Simulation summary

| crystal | symmetry | case | measured | functional | result |
|---|---|---|---|---|---|
| Ca₃Sn₂N₂ | P2₁/m, monoclinic | - | - | r²SCAN | ⟨V_Bader⟩(Ca) 14.1 Å^3; ⟨V_Bader⟩(Sn) 34.8 Å^3; ⟨V_Bader⟩(N) 19.1 Å^3 |
| zircon-type LaVO₄ | - | - | - | HSE | a-axis lattice thermal conductivity at 300 K (BTE, HSE06) 6.68 W m-1 K-1; κL along b at 300 K (BTE, HSE06) 6.68 W m-1 K-1; lattice thermal conductivity along the c axis at 300 K (BTE, HSE06) 10.13 W m-1 K-1; κ-weighted median phonon MFP (HSE06, BTE, 300 K) 37.7 nm; directionally averaged lattice thermal conductivity κL of the isotopically pure crystal at 300 K from the HSE06 phonon BTE 7.83 W m-1 K-1; four-phonon scattering fraction for heat-carrying phonons at 300 K (BTE, HSE06) 7.0 % |
| MgZn₃S₄ | P4̄3m, cubic | point defect S_Zn | - | r²SCAN with HSE06 band edges | trap level Et − Ev (+1/+2) 0.24 eV; trap depth Ec − Et (+1/+2) 3.33 eV; trap level Et − Ev (0/+1) 0.90 eV; trap depth Ec − Et (0/+1) 2.67 eV; trap level Et − Ev (-1/0) 2.04 eV; trap depth Ec − Et (-1/0) 1.53 eV |
| Hf₂Zr₃Zn | P4/mmm, tetragonal | - | - | r²SCAN | 11 component of the elastic stiffness tensor in Voigt notation 156 GPa; 12 component of the elastic stiffness tensor in Voigt notation 57.1 GPa; 13 component of the elastic stiffness tensor in Voigt notation 87.0 GPa; 33 component of the elastic stiffness tensor in Voigt notation 121 GPa; 44 component of the elastic stiffness tensor in Voigt notation 71.0 GPa; 66 component of the elastic stiffness tensor in Voigt notation 28.6 GPa |
| SrGaNpO₆ | P3̄1c, trigonal | - | - | r²SCAN | mh* (ab plane) 12 m₀; mh* (∥ c) 3.6 m₀ |
| LiCu₃TiSe₄ | P4̄3m, cubic | - | - | HSE | ΔEf -0.88 eV/atom |
| CuAl2-type Ta₂Ni | - | - | - | r²SCAN | density 15.06 g/cm3; decomposition energy (negative if stable) -58 meV per atom; cohesive energy 7.11 eV/atom; electronic density of states at the Fermi level N(EF) 0.85 per eV per atom |
| spinel ZnSc₂Se₄ | - | - | band gap = 1.35 eV (powder, diffuse reflectance) | HSE | theoretical minimum direct energy gap 0.99 eV |